Formula	Space group	Case	measured	Theory	Remark	Result
ilmenite NaBiO3	R-3	-	volume = 14.31 Å³/atom (diffraction)	r2SCAN meta-GGA	-	volume 14.3 Å³/atom
zincblende magnesium monosulfide	-	+1.5% uniaxial strain along [111]	-	SCAN	-	lowest optical phonon at the zone centre (negative if imaginary) 329.7 cm⁻¹
monoclinic CoMn₂F₆	P2/m	-	-	r²SCAN+U	-	density 4.16 g/cm³
BaY2Si3O10	P21/m	-	volume = 13.51 Å³/atom (293 K, diffraction)	r2SCAN meta-GGA	-	volume 13.6 Å³/atom
tetragonal Tl₂MnSe₄	I4̄	-	-	r2SCAN meta-GGA	-	magnetic moment 0.00 μB/atom
HfTiSe₂Te₂	-	2D slab, +2.4% uniaxial strain in its plane, at right angles to a shortest lattice vector, other dimensions held	-	GGA-PBE	-	work function 4.98 eV
trigonal CaLu₂BiPo₂	P3̄m1	-	-	r²SCAN+rVV10	-	magnetic moment 0.00 μB/atom
rhombohedral RuTcI₆	R3	-	-	r²SCAN+rVV10	-	largest atomic moment 2.12 μB; magnetisation 0.00 T; lead of parallel spins over the best other order -9 meV per magnetic atom
clausthalite (lead monoselenide)	-	-	Grüneisen parameter = 2 (powder, 298 K, thermodynamic)	DFT-LDA	doubtful	mean Grüneisen parameter at 300 K 2.090
alpha-GeTe	R3m	-1% uniaxial strain along [1-100]	unstrained GeTe (R3m): shear modulus = 23.4 GPa (ultrasonic pulse-echo time of flight), Young's modulus = 50.9 GPa (resonant ultrasound spectroscopy at room temperature), Poisson's ratio = 0.27 (resonant ultrasound spectroscopy at room temperature)	GGA-PBEsol	-	shear modulus (Hill average) 33.78 GPa; Young's modulus (Hill average) 80.95 GPa; energy relative to the unstrained cell 0.649 meV/atom; uniaxial stress, positive in tension -0.784 GPa; Poisson's ratio (Hill average) 0.198
trigonal CdSiN₂	P3m1	-	-	PET-MAD-S 1.6 (machine-learned potential)	-	volume 12.1 Å³/atom
orthorhombic Sb₂O₃ (diantimony trioxide)	Pnma	-	Sb2O3 (Fd-3m): volume = 17.10 Å³/atom (diffraction)	GGA-PBE	-	volume 20.6 Å³/atom